DFT results

[r²SCAN] LiNO3 (R-3c): theoretical lowest direct bandgap = 4.03 eV
[r²SCAN] Rb2Rh4P3 (I4/mmm): E_f = -0.7 eV/atom
[HSE06] Cd₃LiCsS₄ (R3m, #160): volume per atom = 26 Å3/atom
[r²SCAN] AlWHfC (P-6m2, #187) (remark: doubtful: the k-mesh, or the interpolation on it, may be too coarse): λ_ep = 0.869
[r²SCAN] cubic SnNb₃: logarithmic average phonon frequency ω_log in r2SCAN = 13.2 meV, r2SCAN London penetration depth λ_L in the clean limit = 105 nm, coherence length ξ of the defect-free superconductor calculated with the r2SCAN functional = 1 nm, Fermi-surface variation of the superconducting energy gap Δ calculated with r2SCAN = 28 %, λ⟨ω²⟩ (r2SCAN) = 753 meV²
[r²SCAN] MoWCSi (P3m1, #156): intrinsic resistivity at 300 K = 23 μΩ cm
[PBE] BaSnS₂O₈ (P1, #1), nonmagnetic calculation: crystallographic density D_x = 3.93 g/cm^3, crystal binding energy relative to isolated atoms = 4.79 eV/atom
[r2SCAN with spin-orbit coupling] hexagonal BiRb₃: r²SCAN bandgap E_g with SOC = 0.00 eV, topologically nontrivial band gap (r2SCAN) = 0.00 eV
[r²SCAN] OsTaGe (Pnma, #62): volume per atom = 15 Å3/atom
[PBEsol] InOF (R-3m) (remark: without LO-TO splitting): highest Γ-point phonon frequency = 477 cm-1
[VASP (PBEsol with hybrid band edges)] CuI:Li ([Li] = 10^15.1 cm⁻³, growth temperature 280 °C, anion share 0.86): common logarithm of the number of holes per cubic centimeter = 19.09, acceptor depth = 0.150 eV, log10 of the compensating charge density in cm⁻³ = 17.33, solid solubility as log10(atoms/cm³) = 21.33, μ − μ_sat = -0.684 eV
[r²SCAN] TaSiC2 (P-4m2): Debye temperature from elastic constants = 431.4 K
[LDA] ZrCl, sheet, biaxial in-plane strain ε = +0.8% (remark: without LO-TO splitting): highest Γ-point phonon frequency = 313 cm-1
[r²SCAN] ZrO(C4O4) (P4/m): E_f = -1.4 eV/atom
[PBE+D2] corundum V2O3 (R-3c): largest local spin magnetic moment μ_spin = 0.820 μ_B [experiment: ordered moment = 1.2 μB (for V)]
[r2SCAN+rVV10] ternary skutterudite Ge₃Ir₂Se₃: volume per atom = 20 Å3/atom
[PET-OMAD-S (machine-learned potential)] InGaPAs (R3m): E_f = -0.3 eV/atom
[r2SCAN+U] MoO3 (Ima2): volume per atom = 14 Å3/atom [experiment: MoO3 (Pnma): volume = 12.69 Å³/atom (diffraction)]
[LDA] AlBP₂ (P3m1, #156): theoretical energy band gap = 0.3 eV
[PBEsol] rhombohedral perovskite NbKO₃: theoretical lowest direct band-gap energy E_dir = 2.998 eV
[r²SCAN] Mo₂CAl (P-6m2, #187): density of states N(E) averaged over approximately E_F ± 0.2 eV = 0.566 states/eV per atom, avg. Fermi velocity v_F = 3.670 10⁵ m/s, modulus of rigidity (Hill average) = 123.8 GPa, Young's modulus (Voigt–Reuss–Hill average) = 313.5 GPa, single-crystal elastic constant C11 = 360.6 GPa, single-crystal elastic constant C12 = 191.5 GPa
[vdW-DF-cx] NbCuAg₂Se₄ (I-4, #82): crystallographic density D_x = 5.87 g/cm^3, E_hull (compound itself excluded from the hull) = 169 meV/atom
[PET-OMat-S (machine-learned potential)] VMoC (P3m1, #156), using the TaVC cell parameters: single-crystal elastic constant C44 = 63.19 GPa, Poisson's ratio (Voigt–Reuss–Hill average) = 0.265, longitudinal sound velocity v_l (polycrystalline) = 6.516 km/s, transverse wave speed c_T in a polycrystalline solid = 3.686 km/s, Debye temperature from elastic constants = 526.3 K
[r2SCAN+D4] C₂N₂Se₃ (Pnma, #62): crystallographic density D_x = 3.22 g/cm^3, E_hull (compound itself excluded from the hull) = 491 meV/atom